compound  symmetry  theory  result  lab value
SrPdSn  Pnma  r2SCAN  ρ_calc 6.98 g/cc; cohesive energy Ec 3.84 eV atom⁻¹; N(EF) 0.38 per eV per atom  -
CsNbF6 (cesium hexafluoroniobate)  No. 156  PBE0  volume per atom 23.7 Å³/atom  CsNbF6 (R-3): volume 18.22 Å³/atom (diffraction)
GdCo2Ni2B4  No. 105  r2SCAN  ρ_calc 8.22 g/cc; decomposition energy (negative if stable) 49 meV/atom; cohesive energy Ec 5.69 eV atom⁻¹; N(EF) 0.45 per eV per atom  -
Ni3Sb4O6F6  No. 217  PBE  ρ_calc 5.30 g/cc; decomposition energy (negative if stable) 79 meV/atom; cohesive energy Ec 4.19 eV atom⁻¹  density 5.501 g/cm³ (cubic, X-ray density)